Within r2SCAN with HSE06 band edges, Li on Ca's site in CaMgGe2O6 (C2/c) is found to have a ZPL (e⁻ capture at q = 0) of 3.69 eV, a structural relaxation energy after a defect of charge 0 captures an electron of 1.28 eV, an avg. phonon energy (e⁻ capture at q = 0) of 61 meV, a lower bound to the Huang-Rhys S factor for electron capture at a centre in charge state 0 of 20.8, a classical barrier for electron capture by multiphonon emission at a center of charge 0 of 1.14 eV and a PL peak position for radiative electron capture by the 0 charge state of 2.42 eV. Within DFT-r2SCAN, Zr2TiPt intermetallic (P4/mmm, tetragonal) is found to have a CIELAB lightness L* of 81, an a* value of 1, a color parameter b* of 10 and a C*_ab of 10. Within DFT-r2SCAN, Ta5Ge3C (P63/mcm) is found to have an occupation n_2p per C atom of 3.3 and a mean energy of the filled carbon 2p states measured from the Fermi level of -4.81 eV. Within r2SCAN+U+rVV10, Mn2SnSiO6 (Pnma, orthorhombic) is found to have a volume per atom of 11.8 Å³ per atom. CoNi4Pt intermetallic (Imma, orthorhombic) was studied in r2SCAN with spin–orbit coupling, where its MAE/V equals 2.14 MJ/m³, its magnetic anisotropy field H_K equals 6.1 T, its dimensionless magnetic hardness (κ) equals 1.86, its BH_max limit equals 155 kJ/m³ and its spin-only saturation magnetization μ₀M_s equals 0.88 T. R-3m Ba2NF (0001)/F-43m InP (111)A, lattice match 4 was studied in r2SCAN+rVV10, where its interface separation energy equals 0.796 J/m^2, its minimum interfacial distance equals 2.19 Å and its interface dipole equals -1.26 eV. Within mBJ, B2Al2NP3 (C2) is found to have a hole eff. mass (directional harmonic avg.) of 0.389 mₑ. K2ZrWN4 (I-4) was studied in r2SCAN shifted to the HSE06 gap, where its long-wavelength index of refraction equals 2.26, its high-frequency relative permittivity equals 5.10, its refractive index n (λ = 589 nm) equals 2.39, its Δn (long-wavelength limit) equals 0.010, its refractive-index anisotropy at 589 nm equals 0.017 and its ν_d equals 12. A missing magnesium atom (VMg) in calcium magnesium arsenide Ca2MgAs2 (Cmc21, orthorhombic) (in the growth that favours it most) was studied in r2SCAN+rVV10 with HSE06 band edges (remark: further charges may be stable), where its defect formation energy E^f for a mid-gap Fermi level equals 1.21 eV. ZnAu2GeS4 (P-4, tetragonal) (temperature: 300) was studied in Boltzmann equation in PET-MAD, on a structure that the potential relaxed and DFT didn't, where its coherence (tunnelling) conductivity normalised to total κ_L at 300 K (BTE, MLIP force constants) equals 2.64 %, its 4ph share of the total scattering rate of heat-carrying phonons at 300 K (phonon BTE with an ML potential) equals 10.9 %, its phonon mean free path at 50% cumulative lattice thermal conductivity at 300 K (BTE, machine-learning potential) equals 17.8 nm, its phonon thermal conductivity along a at 300 K from the BTE with MLIP force constants equals 1.72 W/(m K), its MLIP-BTE κ_l ∥ b at 300 K equals 1.72 W/(m K) and its phonon thermal conductivity along the c axis at 300 K from the BTE with an ML potential equals 4.05 W/(m K). the calcium silver zirconium fluoride CaAg2ZrF8 (I-4, tetragonal) was studied in DFT-r2SCAN (remark: signs depend on the cell's orientation), where its d31 (SHG) equals -0.56 pm/V and its d14 (SHG) equals -0.04 pm/V. The (001) surface of Al2V2O7 (C2/c) (4.8 Å film) was studied in MGGAC, where its E_vac − E_VBM equals 5.71 eV. Within r2SCAN+rVV10, FeSi-type OsSi (P213) is found to have a bulk modulus of 231 GPa. Within SevenNet-0 (machine-learned potential), antiperovskite Co4N (+1.5% biaxial strain in the (111) plane) (remark: without LO-TO splitting) is found to have a highest phonon wavenumber at q = 0 (without LO–TO splitting) of 357 cm-1. Ba3SrAg4 intermetallic (Pmm2, orthorhombic) was studied in DFT-r2SCAN, where its Ag–Ag nearest-neighbor distance equals 2.93 Å, its shortest Sr–Ag distance equals 3.34 Å and its shortest Ba–Ag distance equals 3.44 Å. Within DFT-r2SCAN, Sr2CaO3 (Fddd) (at 600 K) is found to have a 3rd-order/2nd-order force ratio in percent for thermal displacements with classical statistics of 21 and a four-phonon scattering as a percentage of all scattering of heat-carrying phonons of 12. Holes in ScF3 (P6/mmm) was studied in r2SCAN with spin–orbit coupling, where its largest ratio of power factor to scattering time at 300 K equals 21 ×10¹⁰ W/(m K² s), its largest ratio of power factor to scattering time at 600 K equals 32 ×10¹⁰ W/(m K² s) and its largest ratio of power factor to scattering time at 900 K equals 37 ×10¹⁰ W/(m K² s). Within r2SCAN+rVV10 shifted to the HSE06 gap, LiTlTcBr6 (P-31c) is found to have a calculated absorption threshold measured from the band-gap energy of 0.21 eV, an absorption threshold for vertical transitions at α = 10 μm⁻¹ of 2.35 eV, a direct optical absorption coefficient α at λ = 589 nm of 0.13 per μm and an ideal PCE at 0.5 μm absorber thickness (direct transitions only) of 17.1 %. Na2Ba2B10O17(OH)2 (C2) was studied in DFT-r2SCAN, where its Bader volume averaged over Na sites equals 9.4 Å^3, its Bader volume averaged over Ba sites equals 23.1 Å^3, its Bader volume averaged over H sites equals 1.6 Å^3, its Bader volume averaged over B sites equals 1.3 Å^3 and its Bader volume averaged over O sites equals 14.5 Å^3. Within r2SCAN+rVV10, the hafnium titanium selenide HfTi4Se10 (P-3m1, trigonal) is found to have a volume per atom of 22.7 Å³ per atom. Within DFT-r2SCAN, o-MgB12C2 (at 300 K) is found to have a phonon frequency below which 50% of the heat is carried of 158 cm-1 and a phonon frequency below which 90% of the heat is carried of 419 cm-1. AlB2-type TiB2 (P6/mmm, hexagonal) was studied in DFT-PBEsol, where its formation enthalpy equals -1.12 eV atom⁻¹. Measurements on it find a formation enthalpy of -323.9 kJ/mol, or -1.119 eV/atom. Within r2SCAN+U, the calcium molybdenum oxide CaMo2O4 (Pmmn, orthorhombic) is found to have an energy separation to the next valence band of the same spin of 0.00 eV. Within r2SCAN+U shifted to the HSE06 gap, Sr3Fe2O5Cl2 (I4/mmm, tetragonal) is found to have a n(E ⊥ c) at 589 nm of 2.06 and a refractive index at 589 nm for light polarized along c of 2.00.